Calculated properties

Calculations on SnGa₂MgO₆ in R3, rhombohedral with r²SCAN yield a static k value of 13.

With r²SCAN and HSE06, we obtain for TaMgF₆ in C2/m, monoclinic (remark: has imaginary modes) a static k value of 5.

With GGA-PBEsol, we obtain for ordered Cu₂ZnSiSe₂.₅S₁.₅ in P1, triclinic (strained +2.25% in shear between [001] and [100]) (remark: doubtful) a static k value of 11.

With r²SCAN, we obtain for NaKS in P4/nmm, tetragonal a static k value of 8.

With r²SCAN, we obtain for Pb2ZrTiO6 in P4mm a static k value of 112. Measurements on PbZr0.5Ti0.5O3 (tetragonal perovskite, mainly c-axis oriented, slight rhombohedral content, P4mm) find a static permittivity of 250 (film, along c, 300 K, LCR meter).

Calculations on Zn7P10 in Fdd2 with r²SCAN yield a static k value of 19.

With r²SCAN, we obtain for Sn₃Mg₂O₈ in C2/m, monoclinic a static k value of 9.

With r²SCAN, we obtain for ordered Ba₀.₅Sr₀.₅O₂ in Cmmm, orthorhombic (biaxial ε_∥ = -0.5%, (100) plane) (remark: doubtful: two programs disagree under PBEsol) a static k value of 18.